- Hf<sub>5</sub>Zr<sub>2</sub>N<sub>2</sub> (C2/m): r2SCAN 400–700 nm absorption cross section per volume of a sphere in water in the small-particle limit 17 μm²/μm³, 700–1350 nm absorption cross section per volume of a sphere in water in the small-particle limit 5.6 μm²/μm³
- La<sub>3</sub>MgN(100) (Pm-3m): the study of adsorption in HSE06 (starting from r2SCAN's structures) (remark: on one of two sides that nearly tie) hybrid-DFT (HSE06) adsorption energy for *H -0.83 eV
- Sr<sub>2</sub>Ag<sub>3</sub>In<sub>4</sub>Sn (P-4m2): r2SCAN DOS at E<sub>F</sub> with SOC 0.38 per eV per atom
- MnNi (P4/mmm): rVV10 cell volume per atom 11.7 Å³ per atom; vs experiment: volume = 11.89 Å³/atom (diffraction)
- 6H-SiC(000-1)/AuZn interface: r2SCAN with HSE06 band edges (remark: this method failed its lab check) n-SBH 2.42 eV, p-SBH 0.49 eV
- CaUI6 (C2/c): r2SCAN+rVV10 U spin moment magnitude (with SOC) 1.92 μB, net μ<sub>spin</sub> (SOC) 1.92 μB per formula unit
- AgAuS<sub>2</sub> (C2/m), +2% uniaxial deformation along [100]: LDA lowest zone-center optical phonon frequency (negative if imaginary) 54.16 cm^-1
- stannite copper zinc germanium selenide, under biaxial strain of +1% in the (100) plane: LDA cell volume per atom 21.1 Å³ per atom; vs experiment: unstrained Cu2ZnGeSe4 (I-42m): volume = 21.73 Å³/atom (diffraction)
- NiRe2O8 (P213): r2SCAN+U magnetic moment 0.00 μB per atom
- RbI<sub>3</sub> (rubidium triiodide) (Pnma): r2SCAN+rVV10 rate of change of the band gap with pressure -86.4 meV/GPa, calculated slope of E<sub>g</sub> versus the natural logarithm of volume 1.00 eV, calculated volume deformation potential of the minimum direct band gap 0.93 eV, modulus of hydrostatic compression 11.6 GPa
- Ba<sub>3</sub>P<sub>6</sub>O<sub>6</sub>N<sub>8</sub> (P-3), electrons in the conduction band: HSE06 + SOC absolute Seebeck coefficient S(T = 300 K) at doping level N = 1e+18 cm⁻³ -605 μV/K, absolute Seebeck coefficient S(T = 300 K) at doping level N = 1e+19 cm⁻³ -409 μV/K, absolute Seebeck coefficient S(T = 300 K) at doping level N = 1e+20 cm⁻³ -227 μV/K, absolute Seebeck coefficient S(T = 300 K) at doping level N = 1e+21 cm⁻³ -82 μV/K
- In<sub>3</sub>Ga<sub>2</sub>NAs<sub>4</sub> (Cm): PET-OMAD-S (machine-learned potential) bulk modulus 67 GPa
- Ga<sub>2</sub>AlNP<sub>2</sub> (P3m1), under biaxial strain of +2% in the (0001) plane: PET-OMAD-S+D3(BJ) (machine-learned potential) cell volume per atom 17.1 Å³ per atom
- PtNiAl<sub>2</sub> (I-4m2): SevenNet-l3i5 (machine-learned potential) (remark: without LO-TO splitting) highest Γ-point phonon frequency 350 cm^-1
- Y<sub>2</sub>FeCo<sub>3</sub>(10-10) (P6<sub>3</sub>/mmc), 8.8-Å-thick slab: PBEsol mean distance to the closest neighbouring atom 2.506 Å, extent of the slab's atomic coordinates along the surface normal 7.654 Å, minimum nearest-neighbour distance 2.306 Å
- Ca2PdO4 (Pbam), V on Pd's site: r2SCAN with HSE06 band edges (remark: further charges may be stable) ZPL (h⁺ capture at q = 0) 1.42 eV, lattice relaxation energy for hole capture by the 0 charge state 0.87 eV, classical energy barrier for hole capture by multiphonon emission at charge 0 0.08 eV, emission maximum assuming radiative hole capture by a center of charge 0 0.54 eV
- Mg<sub>14</sub>NiVO<sub>16</sub> (P4/mmm), 600 K: r2SCAN+U frequency at which the normalised accumulated lattice thermal conductivity reaches 50% 100 cm^-1, frequency at which the normalised accumulated lattice thermal conductivity reaches 90% 329 cm^-1
- Zr<sub>3</sub>Ir<sub>2</sub>AgAl<sub>3</sub> (P-62m): PET-MAD-S 1.6 (machine-learned potential) lowest zone-center optical phonon frequency (negative if imaginary) 106.3 cm^-1
- HfTa<sub>2</sub> (P-6m2): PBEsol electronic density of states near the Fermi level (within about 0.2 eV) 1.127 states/eV per atom, average v<sub>F</sub> 3.632 10⁵ m/s, unscreened plasma energy averaged over polarisation directions 5.199 eV, free-carrier plasma energy in the ab plane 5.452 eV, Drude plasma energy ħω_p along the c axis 4.653 eV, ρ × λ (directional average) 8.310 10⁻¹⁶ Ω m²
- RaAc2MnS5 (I4/mcm): r2SCAN+rVV10 antiferromagnetic ordering temperature 55 K, magnetic transition temperature (MFA) 80 K, Weiss constant θ -80 K, spin-wave bandwidth 8.3 meV, maximum magnon propagation speed 6.5 km s⁻¹, minimum spin-wave velocity 3.5 km s⁻¹
- Y<sub>24</sub>Al<sub>7</sub>ReO<sub>48</sub> (P1): r2SCAN shear modulus 67 GPa, Young's modulus 175 GPa
- SrPtGeSi<sub>2</sub> (I4mm): r2SCAN R(450 nm) 46 %, R(550 nm) 46 %, R(633 nm) 50 %, R(650 nm) 53 %
- Sc<sub>2</sub>Zn<sub>2</sub>In (Cmmm): r2SCAN bulk modulus 80 GPa
- Ag2Ga2Se3S (C2), (20-1) surface, ending in Se over Ga, from the bulk band edges: HSE06 surface ionisation energy 6.22 eV